[DFT-r2SCAN] hexagonal TiGe2 [#180]: volume = 15.8 Å³/atom; vs experiment: TiGe2 (Fddd): volume 15.97 Å³/atom (diffraction)
[DFT-r2SCAN] trigonal ReTm2Ba3O9 [#164]: occupation n_2p per O atom = 5.0, normalized first moment of the occupied O 2p projected density of states about E_F = -3.89 eV
[r2SCAN0] monoclinic Cs4Al2O6 [#5] (remark: without LO-TO splitting): ω_max(Γ) = 963 cm-1
[r2SCAN+rVV10] monoclinic TiRb2I4F2 [#12]: hull distance = 48 meV per atom, atomisation energy per atom = 3.56 eV atom⁻¹, density ρ = 4.10 g/cm3, ΔH_f (incl. SOC) = -1.980 eV atom⁻¹
[DFT-r2SCAN] monoclinic Co4Si3 [#4]: E_f = -0.34 eV atom⁻¹
[PET-MAD-S 1.6+D3(BJ) (machine-learned potential)] SrY2F8 [C2/m]: volume = 13.1 Å³/atom
[r2SCAN+U] majindeite (Mo3Mg2O8): average atomic basin volume of magnesium from Bader analysis = 4.9 Å^3, average atomic basin volume of molybdenum from Bader analysis = 9.9 Å^3, average atomic basin volume of oxygen from Bader analysis = 12.9 Å^3
[HISS] triclinic AuRbI4O12 [#1], neutral O vacancy (V_O) (site 3 of 6), calculated in a cell of 36 atoms: calculated maximum bandgap in the neighbourhood of the Fermi energy = 3.128 eV, calculated HOMO-LUMO gap = 3.128 eV; vs experiment: undoped AuRbI4O12 (C2): band gap 2.5 eV
[r2SCAN+U] monoclinic MoNiO4 [#14]: elastic constant C44 = 39.8 GPa, elastic constant C55 = 44.8 GPa, elastic constant C66 = 49.0 GPa, elastic constant C15 = -2.9 GPa, elastic constant C25 = -6.8 GPa, elastic constant C35 = 8.0 GPa
[DFT-r2SCAN] hexagonal PtMgLa [#189]: La 5d contribution to N(E_F) in states per eV per La atom = 1.24, La 4f contribution to N(E_F) in states per eV per La atom = 0.15, Pt 5d contribution to N(E_F) in states per eV per Pt atom = 0.17
[DFT-PBEsol] delta′-NbN, uniaxially strained by -1.6% along [0001]: volume = 10.3 Å³/atom; vs experiment: unstrained NbN (P63/mmc): volume 10.55 Å³/atom (diffraction)
[r2SCAN+rVV10] hexagonal BSCl [#186], temperature: 300, grain: 20: c-axis lattice thermal conductivity at 300 K from the Boltzmann transport equation with r2SCAN = 2.32 W m-1 K-1
[DFT-r2SCAN] melilite-type Be2Nd2SiO7: Raman shift of the strongest line = 292 cm-1, ⟨ε_∞⟩ = 3.49
[DFT-r2SCAN] orthorhombic Ti2HfC [#65]: interband ε_2 at 3 eV = 9.0, interband ε_2 at 5 eV = 11
[DFT-r2SCAN] monoclinic K2TeO3 [#9]: lowest zone-center optical phonon frequency (negative if imaginary) = 54.17 cm-1, ⟨ε_∞⟩ = 2.769, n_∞ (orientational average) = 1.664
[r2SCAN+U] huntite-type NdFe3B4O12: antiferromagnetic ordering temperature in the absence of 4f moments = 36 K, mean-field ordering temperature excluding 4f moments = 61 K, Weiss constant θ without 4f-electron moments = -101 K, bandwidth of spin-wave excitations = 7.8 meV, maximum spin-wave velocity = 3.0 km/s, spin-wave velocity along the slowest direction = 2.1 km/s
[HISS+SOC] SrLaAg2Sn2 [P-3m1], on the lattice of SrLaAg2Ge2: density of states N(E) averaged over approximately E_F ± 0.2 eV = 0.391 states/eV per atom
[DFT-PBEsol] tetragonal Ni4Fe5 [#139]: ρ(300 K) = 3.1 micro-ohm cm
[DFT-r2SCAN] FePt2Be [P4/mmm]: unscreened plasma frequency = 6.83 eV, √⟨v_F²⟩ = 8.17 ×10⁵ m/s, product of electrical resistivity ρ and carrier mean free path λ = 9.59 ×10⁻¹⁶ Ω m², minimum plasma energy ħω_p = 6.61 eV, maximum plasma frequency = 7.26 eV, ρλ product along the best axis = 9.53 ×10⁻¹⁶ Ω m²
[MS0] tetragonal CuCsI2 [#129]: effective mass of electrons = 0.43 m_e
[DFT-r2SCAN] Hf2ON2 [P1]: effective electron mass at 8° to the [011] direction = 0.60 m_e, effective electron mass at 7° to the [101] direction = 0.70 m_e, effective electron mass at 10° to the [110] direction = 0.83 m_e
[DFT-r2SCAN] tetragonal Zn4PdIr2 [#139]: N(E_F) with SOC = 0.20 per eV per atom
[PET-OMat (a learned potential that was trained on PBE), at its own relaxed structure and not DFT's] tistarite (Ti2O3): E_f = -2.86 eV atom⁻¹; vs experiment: formation enthalpy -367 kcal/mol (corundum)
[r2SCAN+rVV10] glassy Si0.54Mg0.27B0.1Ca0.09OxNy (N/(N+O) = 0.23) (remark: a learned potential made the glass): vibrational specific heat (harmonic, T = 500 K) = 1.00 J/(g K), vibrational specific heat (harmonic, T = 600 K) = 1.06 J/(g K)
[r2SCAN+rVV10] orthorhombic SnGaZnSb3 [#44], calculated at 600 K: median mean free path (MFP) of heat-conducting phonons = 64 nm, median velocity of the phonons responsible for heat conduction = 2.0 km/s, median lifetime of the phonons responsible for heat conduction = 33 ps
[DFT-r2SCAN] rhombohedral RuAg6F12 [#148]: hull distance = 12 meV per atom, atomisation energy per atom = 3.26 eV atom⁻¹, density ρ = 5.65 g/cm3
[r2SCAN+rVV10 with HSE06 band edges] 1L-HfS2 on a NiSi2(111) electrode (remark: this method failed a lab check: a barrier's change between two contacts, against spectra): Schottky barrier Φ_n = 0.337 eV, Schottky barrier Φ_p = 1.72 eV
[r2SCAN+rVV10] orthorhombic ZnLaTlSe3 [#63]: volume = 28.7 Å³/atom
[DFT-r2SCAN] orthorhombic TiCuNaSeS2 [#63]: E_f = -1.16 eV atom⁻¹
[DFT-r2SCAN] orthorhombic Cu3AsSe2S2 [#42], (100)-oriented surface, Cu2S2-terminated, with CuAsSe2 beneath and, on the other side, CuAsSe2-terminated, with Cu2S2 beneath: avg. surface energy γ_s = 0.30 J m⁻², average isotropic surface stress (positive = tensile) = 0.6 N/m
[DFT-r2SCAN] trigonal Ga6Ac3O14 [#150]: volume = 13.7 Å³/atom
[HSE03+SOC] Sc2SiTe [R-3m]: lowest zone-center optical phonon frequency (negative if imaginary) = 132.9 cm-1